How well do first-principles methods describe spinel Ni3S4?

Formation energy: measured: -301.11 kJ/mol, or -0.44583 eV/atom (formation enthalpy, 298 K); -301.2 kJ/mol, or -0.446 eV/atom (formation enthalpy, 298 K); -301.1 kJ/mol, or -0.4458 eV/atom (formation enthalpy, 298.15 K, assessed value in thermochemical tables) | calculated: B3LYP -0.443 eV/atom; DFT (PBE) -0.386 eV/atom; DFT (PBEsol) -0.479 eV/atom; PBE0 -0.483 eV/atom; PET-OMat (a learned potential that was trained on PBE), at its own relaxed structure and not DFT's -0.375 eV/atom; vdW-DF2 -0.414 eV/atom; r²SCAN+rVV10 -0.506 eV/atom; HSE06 hybrid DFT -0.491 eV/atom; DFT-LDA -0.603 eV/atom; PET-OMat-S (machine-learned potential) -0.39 eV/atom; r²SCANh -0.517 eV/atom; r2SCAN meta-GGA -0.484 eV/atom; vdW-DF3-opt2 -0.476 eV/atom; MACE-MPA-0 (machine-learned potential) -0.383 eV/atom
Lattice constant a: measured: 9.48 Å | calculated: vdW-DF-cx 9.353 Å; DFT (PBEsol) 9.307 Å; OFR2 9.366 Å; PBE0 9.614 Å; rev-vdW-DF2 9.409 Å; RPBE 9.555 Å; r2SCAN meta-GGA 9.388 Å; optB88-vdW 9.474 Å; HSEsol 9.456 Å; r²SCANh 9.55 Å; DFT (PBE) 9.458 Å; HSE06 hybrid DFT 9.615 Å; r²SCAN-L 9.45 Å; DFT-LDA 9.221 Å
Density: measured: 4.7 g/cm³; 4.732 g/cm³ (spinel, from unit cell) | calculated: r2SCAN meta-GGA 4.84 g/cm³; DFT (PBE) 4.78 g/cm³; r²SCAN+rVV10 4.9 g/cm³; DFT (PBEsol) 5.013 g/cm³
Volume: measured: 16.05 Å³/atom (diffraction); 15.10 Å³/atom (diffraction) | calculated: PET-OMAD-S (machine-learned potential) 14.33 Å³/atom; r²SCAN+D4 14.72 Å³/atom; rev-vdW-DF2 14.87 Å³/atom; optB86b-vdW 14.84 Å³/atom; r2SCAN meta-GGA 14.92 Å³/atom; DFT (PBEsol) 14.4 Å³/atom; r²SCANh 15.55 Å³/atom; PBE0 15.87 Å³/atom; DFT-LDA 13.96 Å³/atom; r²SCAN0 16.24 Å³/atom; PET-OMATPES (a learned potential that was trained on r²SCAN), at its own relaxed structure and not DFT's 14.8 Å³/atom; DFT (PBE) 15.11 Å³/atom; HSE06 hybrid DFT 15.87 Å³/atom; MACE-MPA-0 (machine-learned potential) 15.17 Å³/atom
Highest zone-center phonon (calculated without LO-TO splitting): measured: 375 cm⁻¹ (Raman) | calculated: r2SCAN meta-GGA 407 cm⁻¹